## MgCu2SiSeS3 (No. 8), V_Se center
r2SCAN with HSE06 band edges results
(+2/0) defect level above the top of the valence band: 0.56 eV
(+2/0) defect level below the bottom of the conduction band: 2.12 eV
acceptor ionization energy (0/-1): 2.01 eV
(0/-1) defect level below the bottom of the conduction band: 0.67 eV
(-1/-2) defect level above the top of the valence band: 2.46 eV
(-1/-2) defect level below the bottom of the conduction band: 0.22 eV

## BiAsO4 (No. 11)
r2SCAN+D4 results
calculated band gap: 4.1 eV

## Nb3Ir (Pm-3n), Au substituting for Nb, 1 in 24
DFT-HSE06 results
electronic DOS in a window of about ±0.4 eV centered on the Fermi energy: 0.494 states/eV per atom

## InGaAg2Sr (No. 44)
DFT-HSE06 results
electronic DOS in a window of about ±0.2 eV centered on the Fermi energy: 0.333 states/eV per atom

## ZnOsTh2 (No. 11), 189Os Mössbauer spectroscopy
DFT-r2SCAN results
isomer shift δ at the Os site referred to the iridium-189 source: -2.05 mm/s

## CuBa2TeO6 (No. 139)
r2SCAN+U results
average volume per atom: 14 Å^3/atom
measured: CuBa2TeO6 (I4/m): volume = 13.50 Å³/atom (diffraction)

## BeLiSb (No. 216)
DFT-r2SCAN results
formation enthalpy: -0.2 eV/atom

## AlV3C2 (No. 194)
DFT-r2SCAN results
remark: without LO-TO splitting
highest phonon wavenumber at q = 0 (without LO–TO splitting): 705 1/cm

## CoBaOS (No. 63)
DFT-r2SCAN results
shear modulus: 37.6 GPa
Young modulus: 95.2 GPa
Poisson's coefficient ν: 0.27
ρ: 5.29 g/cm³
B: 67.6 GPa
elastic anisotropy index Aᵁ: 0.80

## Bi2WO6 (P42/mnm), electrons
r2SCAN + spin-orbit coupling results
600 K Seebeck coefficient when doped to 1e+18 carriers per cubic centimeter: -580 μV K⁻¹
600 K Seebeck coefficient when doped to 1e+19 carriers per cubic centimeter: -383 μV K⁻¹
600 K Seebeck coefficient when doped to 1e+20 carriers per cubic centimeter: -196 μV K⁻¹
600 K Seebeck coefficient when doped to 1e+21 carriers per cubic centimeter: -73 μV K⁻¹

## SnCdMgS3 (No. 156)
DFT-PBEsol results
harmonic average of the effective mass of holes over crystal directions: 0.526 m0
VRH shear modulus G: 33.42 GPa
isotropic Young's modulus in the Voigt–Reuss–Hill (VRH) scheme: 87.17 GPa
single-crystal elastic constant C11: 116.3 GPa
single-crystal elastic constant C12: 49.37 GPa

## W5Nb2 (No. 166), (0001) surface plane, 19.3 Å thick film
DFT-HSE06 results
calculated band gap: 0.0 eV

## Al3CuLa (No. 107)
DFT-r2SCAN results
calculated band gap: 0.0 eV

## Au2CsF7 (No. 15), n-type conduction
r2SCAN + spin-orbit coupling results
highest power factor normalised by the relaxation time at 300 K: 13 ×10¹⁰ W/(m K² s)
highest power factor normalised by the relaxation time at 600 K: 12 ×10¹⁰ W/(m K² s)
highest power factor normalised by the relaxation time at 900 K: 10 ×10¹⁰ W/(m K² s)

## PtTiSi (No. 216), +1% (001) biaxial strain, out-of-plane dimension fixed
DFT-HSE06 results
calculated band gap: 1.6 eV

## C40 TiSi2, at a temperature of 600 K
DFT-r2SCAN results
phonon frequency below which 50% of the heat is carried: 135 1/cm
phonon frequency below which 90% of the heat is carried: 267 1/cm

## Cu2NiFe (No. 119), cell parameters taken from FePtCu2
DFT (LDA) results
electronic DOS in a window of about ±0.2 eV centered on the Fermi energy: 0.918 states/eV per atom
mean magnitude of the group velocity on the Fermi surface: 2.561 10⁵ m/s
spin polarisation of the electronic states near the Fermi level: -64.30 %
maximum atom-resolved spin moment: 2.814 μB
magnetocrystalline anisotropy energy E_MCA (positive favors an easy axis): -0.049 meV per atom
magneto-crystalline anisotropy energy (MAE) per volume (positive values favour an easy axis): -0.650 MJ/m³

## Hf2ZnC (Cmcm)
DFT-r2SCAN results
formation enthalpy: -0.7 eV/atom

## TlTmS2O8 (No. 12)
DFT-r2SCAN results
electron density-of-states effective mass: 0.71 m0
300 K effective density of conduction-band states N_C: 1.5e+19 cm⁻³
gap to the next-higher conduction band: 0.67 eV

## CaBaF4 (No. 141)
DFT-HSE06 results
average volume per atom: 17 Å^3/atom

## Au3Cu2Pd4 (No. 12)
DFT-r2SCAN results
ρλ figure of merit along the worst transport axis: 14.2 ×10⁻¹⁶ Ω m²

## PbMg8Cd7Se8S8 (Cm)
HSEsol results
calculated band gap including spin-orbit coupling: 2.00 eV
ρ: 4.21 g/cm³
energy above the lowest-energy combination of other phases: 95 meV per atom

## BaSnF4 (Amm2)
DFT-r2SCAN results
m_h* along c: 1.5 m0
hole effective mass along the b axis: 1.6 m0
hole effective mass along [100]: 11 m0

## Y2CuGeBi (P63/mmc)
DFT-r2SCAN results
compression modulus: 78 GPa

## PdMnY2C (No. 123)
DFT-r2SCAN results
elastic constant C11: 207 GPa
elastic constant C12: 45.6 GPa
elastic constant C13: 40.2 GPa
elastic constant C33: 238 GPa
elastic constant C44: 42.5 GPa
elastic constant C66: 45.9 GPa

## Ba3SrO4 (Cmmm), Cl on O's site, site 4h at 0.26 0 0.5
DFT-HSE06 results
remark: further charges may be stable
(+1/0) defect level above the top of the valence band: 3.40 eV
donor ionization energy (+1/0): 0.00 eV

## GaY3S6 (No. 36)
DFT-r2SCAN results
remark: signs depend on the cell's orientation
piezoelectric strain constant d15: 2.2 pC/N
piezoelectric strain constant d24: -1.1 pC/N
piezoelectric strain constant d31: -0.5 pC/N
piezoelectric strain constant d32: -2.0 pC/N
piezoelectric strain constant d33: 1.4 pC/N

## RbCdAsBr3Cl3 (P1), on the lattice of RbCdSbBr3Cl3
DFT-r2SCAN results
min. optical phonon freq. at Γ (imag. as negative): 22.16 1/cm

## Zr4C2BiS (No. 187)
DFT-r2SCAN results
ρλ figure of merit along the worst transport axis: 49.6 ×10⁻¹⁶ Ω m²

## I-42m Cu2CdGeSe4(103) on I-42d CuGaSe2(103)
r2SCAN+rVV10 with HSE06 band edges results
valence band offset ΔE_v (positive if lower in CuGaSe2): 0.05 eV
conduction band offset ΔE_c (positive if lower in CuGaSe2): -0.49 eV

## Rb5ZnGeBr3 (P4/mmm)
DFT-r2SCAN results
net spin moment: 0.0 Bohr magnetons per atom

## YAsTe (No. 62)
optB86b-vdW results
calculated E_gap (HOMO-LUMO): 0.000 eV